Task: estimate the DFT-HSE06 result for Ca8N2Sb2TeSe [Amm2].
Answer: volume per atom 25.5 Å^3/atom

Task: estimate the DFT-HSE06 result for chalcopyrite NaPN2 [I-42d].
Answer: calculated band gap Eg 6.16 eV

Q: What does PBEsol+SOC give for moncheite (PtTe2) (uniaxial [11-20] strain of -1%)?
A: The density of states within about 0.2 eV of the Fermi energy is 0.446 states/eV per atom and the mean Fermi velocity ⟨vF⟩ is 4.984 10⁵ m/s.

Q: What does DFT-r2SCAN give for MnFe2B4 [Immm]?
A: The density of states at the Fermi level is 0.26 per eV per atom.

Q: What does r2SCAN+rVV10 give for C22H34MnN6O12 [P-1]?
A: The volume per atom is 8.6 Å^3/atom.

Task: estimate the DFT-r2SCAN result for the Ca-Ag-Zn compound Ca3Ag2Zn4 [C2/m].
Answer: reflectance dip wavelength 530 nm and dip reflectivity R_dip 68 %

Task: estimate the r2SCAN+rVV10 result for C10H8Cl2HgN2S2 [C2/c].
Answer: effective electron mass in the b direction 5.1 m0, electron effective mass along [101] 7.3 m0 and electron effective mass at 9° from [10−1] 7.6 m0

Task: estimate the r2SCAN+rVV10 result for AuSb3 (gold antimonide) [R-3m].
Answer: 5d-projected electron count per Au site in the occupied bands 9.6, barycentre of the filled part of the Au 5d band referenced to the Fermi energy -4.97 eV, 5s-projected electron count per Sb site in the occupied bands 1.8, barycentre of the filled part of the Sb 5s band referenced to the Fermi energy -9.25 eV, 5p-projected electron count per Sb site in the occupied bands 3.2 and barycentre of the filled part of the Sb 5p band referenced to the Fermi energy -3.35 eV

Task: estimate the DFT-r2SCAN result for CaZn5S4Se2 [P3m1].
Answer: E_form -1.06 eV atom⁻¹

Task: estimate the r2SCAN with spin–orbit coupling result for the Co-Pd compound Co2Pd [I4/mmm].
Answer: orbital moment of Co for c-axis magnetisation 0.086 μ_B, cobalt orbital moment m_orb for S ∥ a 0.073 μ_B and palladium orbital moment m_orb for S ∥ a 0.028 μ_B

Task: estimate the r2SCAN with spin–orbit coupling result for Ba2PI [R-3m].
Answer: spin-splitting energy ΔE (VB) 0.00 meV, valence-band spin-splitting coefficient α 0.00 eV Å, conduction band spin-splitting energy 0.00 meV and spin-splitting coefficient α for conduction electrons 0.00 eV Å

Task: estimate the DFT-r2SCAN result for Hf3ZrSb2P2 [P3m1].
Answer: calculated band gap Eg 0.00 eV

Task: estimate the MACE-MPA-0 (machine-learned potential) result for TiCr2AlC2 (titanium chromium aluminum carbide) [P63/mmc].
Answer: C44 145.6 GPa, isotropic Poisson ratio (VRH) 0.232, longitudinal sound velocity vl (polycrystalline) 8.658 km/s, aggregate shear-wave velocity VS 5.117 km/s and Debye temperature (elastic) 765.8 K

Task: estimate the optB88-vdW result for Cs4Li3AgTi2Te8 [C2].
Answer: calculated minimum vertical band gap 1.410 eV

Task: estimate the r2SCAN with HSE06 band edges result for Ti3Pd5 on ZnO(10-10) (remark: this method failed its lab check).
Answer: Schottky barrier height for electrons -0.35 eV and Schottky barrier height for holes 2.85 eV

Task: estimate the DFT-r2SCAN result for CaPd3Au2 [P6/mmm].
Answer: plasma energy ħω_p 4.48 eV, root-mean-square Fermi velocity 5.64 ×10⁵ m/s, λ × ρ0 15.5 ×10⁻¹⁶ Ω m², plasma frequency along the direction where it is lowest 3.82 eV, Drude plasma energy (maximum over directions) 5.58 eV and electrical resistivity times electron mean free path (ρ·λ) for transport along the best axis 11.9 ×10⁻¹⁶ Ω m²

Q: What does DFT-r2SCAN give for Cr2C [Pbcn]?
A: The density of states at the Fermi level is 0.49 per eV per atom.

Q: What does DFT-r2SCAN give for Y2Ru3Si5 [P4/mnc]?
A: The volume per atom is 16.1 Å^3/atom.

Q: What does r2SCAN with HSE06 band edges give for europium substituting for copper in Cu2ZnSnSe3S [P1] (1a site (0.3, 0.76, 0.53), most favorable growth conditions for the defect) (remark: further charges may be stable)?
A: The formation energy with the Fermi level at midgap is 1.89 eV.

Task: estimate the DFT-r2SCAN result for TlBS2 [R-3m].
Answer: volume per atom 21.4 Å^3/atom
In experiments on it, the volume is 20.49 Å³/atom (diffraction).

Task: estimate the DFT-r2SCAN result for Ba3MoO6 [R-3] (at 300 K).
Answer: κL along a 2.8 W/m-K, b-direction phonon thermal conductivity kph 2.8 W/m-K and lattice part of the thermal conductivity along c 2.4 W/m-K

Q: What does DFT-r2SCAN give for MgTiRh4Zn2 [P4/mmm]?
A: The pressure shift rate of the highest-frequency vibrational mode is 3.3 cm-1/GPa, the −∂ln ν/∂ln V for the topmost phonon mode is 1.85, the lowest mode Grüneisen constant from 50 cm-1 upwards is 1.2 and the K is 182 GPa.

Q: What does DFT-r2SCAN give for MgInCr4Se8 [F-43m] (remark: without LO-TO splitting)?
A: The ω_max(Γ) is 276 cm-1.

Task: estimate the r2SCAN with spin–orbit coupling result for ScCo4P2 (scandium cobalt phosphide) [P42/mnm].
Answer: orbital moment of Co for c-axis magnetisation 0.039 μ_B and cobalt orbital moment m_orb for S ∥ a 0.038 μ_B

Q: What does DFT-r2SCAN give for C16H11CdIN2O [P-1]?
A: The Eg (r2SCAN, no SOC) is 1.77 eV.

Q: What does r2SCAN+SOC give for GaGe2P [I-42d]?
A: The directionally averaged hole effective mass (harmonic mean) is 0.110 m0.

Task: estimate the r2SCAN+rVV10 result for Cd3In2Cl8 (cadmium indium chloride) [C2/m].
Answer: density ρ 3.74 g/cm^3

Q: What does r2SCAN+U+rVV10 shifted to the HSE06 gap give for LiFeBr3 (lithium iron bromide) [Ama2]?
A: The refractive index in the long-wavelength limit is 1.93, the electronic contribution to the dielectric constant is 3.74, the real refractive index (589 nm) is 1.99, the optical anisotropy Δn in the long-wavelength limit is 0.025, the 589 nm birefringence is 0.028 and the νd is 24.

Task: estimate the PET-OMat-S (machine-learned potential) result for AlYPd2 [P4/mmm].
Answer: E_form -0.81 eV atom⁻¹

Q: What does DFT-r2SCAN give for the MnP-type CoP(011) surface?
A: The work function is 5.23 eV.

Q: What does DFT-r2SCAN give for the Cu-Au-Sn compound Cu2AuSn [Ama2]?
A: The Fermi-level DOS projected onto Cu 3d orbitals (per eV per Cu atom) is 0.086, the Fermi-level DOS projected onto Au 5d orbitals (per eV per Au atom) is 0.076, the Fermi-level DOS projected onto Sn 5s orbitals (per eV per Sn atom) is 0.064 and the Fermi-level DOS projected onto Sn 5p orbitals (per eV per Sn atom) is 0.44.

Task: estimate the r2SCAN shifted to the HSE06 gap result for Ca3ZnON2 [P4/mmm].
Answer: refractive index in the long-wavelength limit 2.25, electronic contribution to the dielectric constant 5.06, real refractive index (589 nm) 2.42, optical anisotropy Δn in the long-wavelength limit 0.394, 589 nm birefringence 0.546 and direct-transition absorption onset at α = 1 × 10⁴ cm⁻¹ 2.82 eV